| Crystal | Symmetry | Case | Method | Result | observed |
|---|---|---|---|---|---|
| tetragonal BaNd$_{2}$CoS$_{5}$ | No. 140 | - | r²SCAN | cell volume per atom 23 Å3/atom | volume 22.99 Å³/atom (diffraction) |
| K2Li2PbO4 | C2/m | - | r²SCAN | E$_{hull}$ 0.0 meV per atom; cohesive energy E$_{c}$ 3.72 eV atom⁻¹; density ρ 4.98 g/cm3; energy of formation including the spin-orbit interaction -1.577 eV atom⁻¹ | - |
| rhombohedral Ag$_{3}$CrF$_{6}$ | No. 148 | - | r²SCAN | formation energy from the elements -2.0 eV atom⁻¹ | - |
| MgHg2ZnTe4 | P3m1 | - | r2SCAN0 | calculated E$_{g}$ (direct) 1.753 eV | - |
| triclinic ZnHgSn$_{2}$P$_{3}$Sb | No. 1 | - | HSE | electron effective mass 0.05 m_0 | - |
| Pb2Cd3SeTe4 | Immm | - | SevenNet-0 (machine-learned potential) | frequency of the lowest Γ-point optical mode (negative values denote imaginary frequencies) -46.40 1/cm | - |
| cubic perovskite SrFeO3 | Pm-3m | +2% biaxial strain in the (111) plane | GGA-PBEsol | cell volume per atom 11 Å3/atom | - |
| Cu2BeSiSe4 | I-42m | - | HSE06 + spin-orbit coupling | intrinsic S at 900 K -269 μV K⁻¹ | - |